Computed values

According to r2SCAN, Rb2Te5 (space group C2/m) has a lowest optical phonon at the zone centre (negative if imaginary) of 42.82 cm⁻¹, a mean linear thermal expansion coefficient at 300 K of 31.61 10⁻⁶/K, a mean Grüneisen parameter at 300 K of 1.403, a heat capacity at constant pressure at 300 K of 179.13 J/(mol K) and an entropy at 298.15 K of 372.05 J/(mol K).
According to r2SCAN, monoclinic IrLa6NPt2 (space group P2_1/c) has an energy above hull of 45 meV/atom, a cohesive energy of 5.69 eV/atom, a states at Fermi level of 0.83 per eV per atom, an unenhanced Sommerfeld coefficient of 19.5 mJ/(mol K²), a density of 8.74 g/cm³ and a formation energy with spin-orbit coupling of -0.982 eV/atom.
According to PBEsol+DMFT, the (001) surface of CrIrCo2 (space group Cmcm) (8.0 Å film) has an electronic heat capacity coefficient γ of 26.600 mJ/(mol K²).
According to PBEsol, cubic AlLa (space group Pm-3m) has a mean linear thermal expansion coefficient at 300 K of 10.18 10⁻⁶/K, a mean Grüneisen parameter at 300 K of 1.107, a heat capacity at constant pressure at 300 K of 48.64 J/(mol K) and an entropy at 298.15 K of 77.66 J/(mol K).
According to r²SCAN+rVV10, monoclinic IrS4Sb (space group C2/m) has a vibrational entropy (50 K) of 12.6 J/(mol K), a vibrational entropy (100 K) of 40.8 J/(mol K), a vibrational entropy (200 K) of 103.8 J/(mol K), a vibrational entropy (298 K) of 153.6 J/(mol K), a vibrational entropy (600 K) of 251.4 J/(mol K) and a vibrational entropy (1000 K) of 326.4 J/(mol K).
At the r2SCAN level, tetragonal GaInS2 (space group I4/mcm) shows an isochoric heat capacity (50 K) of 33.6 J/(mol K), an isochoric heat capacity (100 K) of 59.2 J/(mol K), an isochoric heat capacity (200 K) of 83.6 J/(mol K), an isochoric heat capacity (298 K) of 91.6 J/(mol K), an isochoric heat capacity (600 K) of 97.6 J/(mol K) and an isochoric heat capacity (1000 K) of 98.8 J/(mol K).
According to r2SCAN, monoclinic CaMgZn11 (space group C2/m) has an energy above hull of 82 meV/atom, a cohesive energy of 1.66 eV/atom, a states at Fermi level of 0.27 per eV per atom, an unenhanced Sommerfeld coefficient of 8.3 mJ/(mol K²) and a density of 6.28 g/cm³.
According to r2SCAN, monoclinic FeNi2Pt8 (space group C2/m) has an energy above hull of 38 meV/atom, a cohesive energy of 5.55 eV/atom, a states at Fermi level of 0.84 per eV per atom, an unenhanced Sommerfeld coefficient of 21.8 mJ/(mol K²), a density of 18.24 g/cm³ and a formation energy with spin-orbit coupling of -0.140 eV/atom.
According to r2SCAN, monoclinic Ag5Au2Zn4 (space group C2/m) has an energy above hull of 27 meV/atom, a cohesive energy of 2.55 eV/atom, a states at Fermi level of 0.24 per eV per atom, an unenhanced Sommerfeld coefficient of 6.2 mJ/(mol K²), a density of 11.2 g/cm³ and a formation energy with spin-orbit coupling of -0.092 eV/atom.
At the r2SCAN level, rhombohedral BaCu2Ga (space group R-3m) shows an energy above hull of 5 meV/atom, a cohesive energy of 3.42 eV/atom, a states at Fermi level of 0.45 per eV per atom, an unenhanced Sommerfeld coefficient of 4.20 mJ/(mol K²) and a density of 6.17 g/cm³.
At the r2SCAN level, rhombohedral N2Sc3 (space group R-3m) shows an energy above hull of 24 meV/atom, a cohesive energy of 6.07 eV/atom, a states at Fermi level of 0.51 per eV per atom, an unenhanced Sommerfeld coefficient of 6.05 mJ/(mol K²) and a density of 3.80 g/cm³.
According to PBEsol+DMFT, tetragonal Co5Ni4 (space group I4/mmm) (+2.25% shear strain between [001] and [110]) has an electronic heat capacity coefficient γ of 193.41 mJ/(mol K²).
According to r2SCAN, tetragonal Al4HfNi15 (space group P4/mmm) has an energy above hull of 7 meV/atom, a cohesive energy of 4.96 eV/atom, a states at Fermi level of 0.55 per eV per atom, an unenhanced Sommerfeld coefficient of 26.0 mJ/(mol K²), a density of 8.58 g/cm³ and a formation energy with spin-orbit coupling of -0.434 eV/atom.
At the r²SCAN+rVV10 level, Cd2Sn2Sb3P (space group C2) shows an isochoric heat capacity (50 K) of 87.2 J/(mol K), an isochoric heat capacity (100 K) of 144.0 J/(mol K), an isochoric heat capacity (200 K) of 180.8 J/(mol K), an isochoric heat capacity (298 K) of 190.4 J/(mol K), an isochoric heat capacity (600 K) of 197.6 J/(mol K) and an isochoric heat capacity (1000 K) of 198.4 J/(mol K).
At the PET-OMat, harmonic, on a structure that the potential relaxed and DFT didn't level, rhombohedral Gd3O6Ti (space group R-3) shows a ratio of the lowest phonon gap's upper edge to its lower (1 if there is no gap) by a learned potential of 1.13, a zero-point energy by a learned potential of 51.2 meV per atom and a vibrational entropy at 298 K by a learned potential of 238 J/(mol K).
At the r2SCAN level, rhombohedral AlAuS2 (space group R-3m) shows an entropy at 298.15 K of 114.92 J/(mol K).
According to PBEsol+DMFT, tetragonal FeTa5 (space group P4/mmm) has an electronic heat capacity coefficient γ of 15.330 mJ/(mol K²).
At the PBEsol+DMFT level, V2SSe3 (space group Pmn21) (+3% biaxial strain in the (001) plane) shows an electronic heat capacity coefficient γ of 44.610 mJ/(mol K²).
According to PBEsol, YCu2Pb (space group Fm-3m) has a lowest optical phonon at the zone centre (negative if imaginary) of 106.4 cm⁻¹, a mean linear thermal expansion coefficient at 300 K of 18.21 10⁻⁶/K, a mean Grüneisen parameter at 300 K of 2.087, a heat capacity at constant pressure at 300 K of 101.52 J/(mol K) and an entropy at 298.15 K of 177.20 J/(mol K).
According to r2SCAN, orthorhombic Al2As2KNaO9 (space group Pnma) has a vibrational entropy (50 K) of 22 J/(mol K), a vibrational entropy (100 K) of 76 J/(mol K), a vibrational entropy (200 K) of 186 J/(mol K), a vibrational entropy (298 K) of 282 J/(mol K), a vibrational entropy (600 K) of 496 J/(mol K) and a vibrational entropy (1000 K) of 675 J/(mol K).
At the PET-MAD, harmonic, on a structure that the potential relaxed and DFT didn't level, orthorhombic Bi4NiY2 (space group Pccm) shows a ratio of the lowest phonon gap's upper edge to its lower (1 if there is no gap) by a learned potential of 1.08, a zero-point energy by a learned potential of 17.2 meV per atom and a vibrational entropy at 298 K by a learned potential of 335.3 J/(mol K).
At the PBEsol+DMFT level, PdPb2 (space group I4/mcm) shows an electronic heat capacity coefficient γ of 3.906 mJ/(mol K²). Measurements on PdPb2 (I4/mcm) find a Sommerfeld coefficient of 6.33 mJ/(mol K²) (by heat capacity, on a single crystal).
According to r2SCAN, Ba8SrAu4 (space group C2/m) has an energy above hull of 20 meV/atom, a cohesive energy of 2.95 eV/atom, a states at Fermi level of 0.80 per eV per atom, an unenhanced Sommerfeld coefficient of 24.6 mJ/(mol K²), a density of 5.02 g/cm³ and a formation energy with spin-orbit coupling of -0.506 eV/atom.
At the r2SCAN level, trigonal CCr3GaN (space group P-3m1) shows an energy above hull of 36 meV/atom, a cohesive energy of 4.61 eV/atom, a states at Fermi level of 0.44 per eV per atom, an unenhanced Sommerfeld coefficient of 6.18 mJ/(mol K²) and a density of 6.48 g/cm³.
According to r2SCAN, monoclinic Ge5Ti3V3 (space group C2/m) has an energy above hull of 0.0 meV/atom, a cohesive energy of 4.91 eV/atom, a states at Fermi level of 0.43 per eV per atom, an unenhanced Sommerfeld coefficient of 11.0 mJ/(mol K²) and a density of 6.74 g/cm³.
At the r²SCAN+rVV10 level, TaV2Se6 (space group C2/m) shows an energy above hull of 16 meV/atom, a cohesive energy of 4.71 eV/atom, a states at Fermi level of 0.21 per eV per atom, an unenhanced Sommerfeld coefficient of 4.50 mJ/(mol K²), a density of 6.33 g/cm³ and a formation energy with spin-orbit coupling of -0.889 eV/atom.
According to r²SCAN+rVV10, orthorhombic AcLa2Sb3 (space group Immm) has an energy above hull of 9 meV/atom, a cohesive energy of 4.95 eV/atom, a states at Fermi level of 0.05 per eV per atom, an unenhanced Sommerfeld coefficient of 0.78 mJ/(mol K²), a density of 6.66 g/cm³ and a formation energy with spin-orbit coupling of -1.510 eV/atom.
According to r2SCAN, tetragonal Ba2LaMg (space group P4mm) has an energy above hull of 71 meV/atom, a cohesive energy of 2.42 eV/atom, a states at Fermi level of 0.92 per eV per atom, an unenhanced Sommerfeld coefficient of 8.72 mJ/(mol K²) and a density of 3.86 g/cm³.
At the r2SCAN level, cubic MgNiRuSn (space group F-43m) shows an energy above hull of 44 meV/atom, a cohesive energy of 4.17 eV/atom, a states at Fermi level of 0.47 per eV per atom, an unenhanced Sommerfeld coefficient of 4.40 mJ/(mol K²), a density of 8.43 g/cm³ and a formation energy with spin-orbit coupling of -0.185 eV/atom.
According to r2SCAN, Mg2In6Bi (space group C2/m) has a cohesive energy of 2.26 eV/atom, a states at Fermi level of 0.43 per eV per atom, an unenhanced Sommerfeld coefficient of 9.09 mJ/(mol K²), a density of 6.82 g/cm³ and a formation energy with spin-orbit coupling of -0.026 eV/atom.
According to PBEsol+DMFT, CoNi2InSb (space group P-6m2) has an electronic heat capacity coefficient γ of 16.880 mJ/(mol K²).
At the r2SCAN level, tetragonal Fe2Ga2IrMn2Ni (space group P-4m2) shows an energy above hull of 92 meV/atom, a cohesive energy of 4.39 eV/atom, a states at Fermi level of 0.62 per eV per atom, an unenhanced Sommerfeld coefficient of 11.76 mJ/(mol K²), a density of 10.05 g/cm³ and a formation energy with spin-orbit coupling of -0.229 eV/atom.